Calculated properties

Hf₂PtZn [P4/mmm] by r2SCAN -> plasma frequency ω_p 4.75 eV, rms band velocity at the Fermi level 4.88 ×10⁵ m/s, product of electrical resistivity ρ and carrier mean free path λ 11.0 ×10⁻¹⁶ Ω m², minimum plasma energy ħω_p 4.39 eV, plasma frequency along the direction where it is highest 4.93 eV, electrical resistivity times electron mean free path (ρ·λ) for transport along the best axis 10.2 ×10⁻¹⁶ Ω m²
Ca₂Pd₂Bi [Immm] by r2SCAN, for the best-conducting or the mean polarisation (remark: above a zero of ε1 at 1.46 eV that is too damped to count) -> lowest plasmon excitation energy (polarization-averaged or polarized along the best-conducting direction) 10.88 eV
Sc₁₀Ga₃Sb₃ [P6̄2m] by r2SCAN -> net μ_spin (SOC) 1.10 μB per formula unit
a-Si₀.₇₉Ti₀.₁₆Mg₀.₀₅O₁.₉₅ by r2SCAN+rVV10 (remark: a learned potential made the glass) -> vibrational specific heat (harmonic, T = 100 K) 0.269 J g⁻¹ K⁻¹, vibrational specific heat (harmonic, T = 150 K) 0.417 J g⁻¹ K⁻¹, vibrational specific heat (harmonic, T = 200 K) 0.539 J g⁻¹ K⁻¹, vibrational specific heat (harmonic, T = 250 K) 0.641 J g⁻¹ K⁻¹, vibrational specific heat (harmonic, T = 300 K) 0.726 J g⁻¹ K⁻¹, vibrational specific heat (harmonic, T = 400 K) 0.854 J g⁻¹ K⁻¹
TiTa5 [Cmmm] by r2SCAN -> K_0 179 GPa
CaZn₂Ge₂ [Fmmm] by HSE06 -> volume per atom 19.6 Å^3/atom; vs measured: CaZn2Ge2 (I4/mmm): volume = 19.23 Å³/atom (diffraction)
Ac₂BiHO [I4̄m2] by r2SCAN -> abs. cross section per particle volume (small sphere in water, 400–700 nm) 8.4 μm²/μm³, abs. cross section per particle volume (small sphere in water, 700–1350 nm) 0.93 μm²/μm³
TmBi₂O₄Cl [P4/mmm] by r2SCAN -> electronic part of the relative permittivity (ε_el) 5.05, ionic permittivity 17.9, n 2.25, birefringence 0.137, reflectivity below the band gap 0.148, high-frequency polarizability α_∞ 18.0 Å³ per formula unit
BaB₂O₃(OH)₂ [P2/c] by r2SCAN -> 46 component of the elastic stiffness tensor in Voigt notation -8.1 GPa
monolayer WSSe (Se side down) on Nb2CS2 by r2SCAN+rVV10 with HSE06 band edges (remark: this method failed a lab check: a barrier's change between two contacts, against spectra) -> Schottky barrier Φ_n 1.942 eV, Schottky barrier Φ_p -0.012 eV
Ti₃Ir [Fm3̄m] by r2SCAN -> lightness in the CIE L*a*b* color space 80, redness (a*) -2, CIELAB b* 5, CIE 1976 a,b chroma 6
ZrNi₅ [P6/mmm] by r2SCAN -> Fermi-level DOS projected onto Zr 4d orbitals (per eV per Zr atom) 0.55, Fermi-level DOS projected onto Ni 3d orbitals (per eV per Ni atom) 0.73